DFT results

## MnPd4Te (space group C2/m)
DFT-r2SCAN results
5p orbital population per Te atom (occupied states): 4.0
DOS-weighted average of E − EF over occupied Te 5p states: -5.34 eV

## Fe2CoSn3 (space group Cmmm)
DFT-r2SCAN results
imaginary part of the interband dielectric function at 3 eV: 10
imaginary part of the interband dielectric function at 5 eV: 13

## I4/mmm Pt2Si(100) on Pna21 ZnSiN2(100)
r²SCAN+rVV10 with HSE06 band edges results
remark: this method failed a lab check: a barrier's change between two metals on one substrate
n-SBH: 2.71 eV
p-SBH: 2.17 eV

## Mg2HgZnTe4 (space group Pmm2), (100) plane strained biaxially by +1.6%, remaining dimensions unchanged
DFT-r2SCAN results
remark: doubtful
relative permittivity εr (electronic contribution, averaged over directions): 7.115
n∞ (orientational average): 2.667

## Cr4ZnC2P (space group P-6m2), Al substituting for Zn, 1 in 4
PET-OMat-S (machine-learned potential) results
substitutional energy: -0.59 eV

## RbKRe2O8 (space group C2/m)
DFT-r2SCAN results
energy above the hull (EAH): 42 meV per atom
cohesive energy (E_coh): 5.29 eV atom⁻¹
crystallographic density Dx: 4.65 g/cm3
formation energy with SOC: -1.999 eV atom⁻¹

## Cu3Ga3SnSe8 (space group P-4)
DFT-r2SCAN results
magnetic moment: 0.00 μB/atom

## RbSnVBr6 (space group P312)
DFT-HSE06 results
calculated smallest valence-to-conduction band separation at the same k-point: 1.07 eV
calculated energy gap including spin-orbit interaction: 1.01 eV

## KLiTiF6 (space group P312)
QSGW with the vertex results
bandgap Eg (QSGW + vertex): 11.05 eV
minimum direct band gap from QSGW with vertex corrections: 11.05 eV

## La3Au2O (space group C2/c)
DFT-r2SCAN results
PDOS(EF) of lanthanum 5d orbitals per eV per atom of La: 0.92
PDOS(EF) of lanthanum 4f orbitals per eV per atom of La: 0.12
PDOS(EF) of gold 5d orbitals per eV per atom of Au: 0.059
PDOS(EF) of oxygen 2p orbitals per eV per atom of O: 0.062

## Ni3Pd3S8 (space group R-3m)
DFT-r2SCAN results
bulk modulus B: 115 GPa

## LiSbO3 (space group R-3c)
DFT-HSE06 results
V/N: 10.3 Å3/atom
expt.: LiSbO3 (Pnna): volume = 10.78 Å³/atom (diffraction)